DFT results

compound & symmetry & system & theory & remark & V/N [Å³/atom] & observed \\
\hline
Co3Al4 & I4/mmm, #139 & -0.75% (001) biaxial strain & SevenNet-0 (machine-learned potential) & doubtful: it relaxed to a cell whose proportions differ from the given one's by over 8% & 12.5 & - \\
IrIn4 & Fmmm, #69 & - & mBEEF & - & 24.2 & - \\
Ta2W3 & R-3m, #166 & under uniaxial strain of -4.5% in the [0001] direction & EAM (force field) & - & 16.2 & - \\
skutterudite CoP3 & - & - & B3LYP & - & 14.8 & volume = 14.33 Å³/atom (diffraction) \\
Y2ZrP3 & I4/mmm, #139 & +1% (001) biaxial strain & DFT-PBEsol & - & 20.8 & - \\
NaTl2CeBr6 & P21/c, #14 & - & r2SCAN+U & - & 34.7 & - \\
BaAuO2 & C2/m & - & DFT-PBEsol & - & 22.6 & - \\
As2O3 & C2, #5 & - & r2SCAN+rVV10 & - & 16.5 & As2O3 (P21/c): volume = 16.56 Å³/atom (diffraction) \\
Fe5Sn & P-3m1, #164 & -4.5% (0001) biaxial strain & DFT-r2SCAN & - & 12.5 & - \\
Cd2Hg2ZnTe5 & Imm2 & - & DFT-r2SCAN & - & 33.9 & - \\
Na2Ru3O8 & C2/m, #12 & - & DFT-r2SCAN & - & 12.6 & - \\
CsPbO6I & P312, #149 & 10 GPa & DFT-r2SCAN & - & 16.4 & - \\
YMnB & P4/nmm & - & DFT-r2SCAN & - & 16.8 & - \\
Mg14GaBi & Amm2, #38 & - & DFT-r2SCAN & - & 22.6 & - \\
BaAgGa2Si & Imm2, #44 & - & DFT-r2SCAN & - & 22.0 & - \\
Ba4MgAu3 & Pmm2, #25 & - & DFT-r2SCAN & - & 36.1 & - \\
HfZr2Fe4As4 & Pm, #6 & - & DFT-r2SCAN & - & 16.8 & - \\
PdSn2 & Fm-3m & - & MS-B86bl & - & 22.5 & PdSn2 (I41/acd): volume = 21.37 Å³/atom (diffraction) \\
Nb3TiO8 & Pmmm, #47 & - & DFT-r2SCAN & - & 11.5 & - \\
NiHf2O5 & Pc, #7 & - & r2SCAN+U & - & 11.6 & - \\
Zn2MnSbO6 & P1, #1 & - & r2SCAN+U & - & 10.7 & - \\
PbAs2O6 & P-31m, #162 & - & DFT-r2SCAN & - & 12.7 & - \\
Ca3Mo2O9 & C2/c, #15 & - & DFT-HSE06 & - & 12.1 & - \\
RbKAgCl3 & P21/m, #11 & - & r2SCAN+rVV10 & - & 31.0 & - \\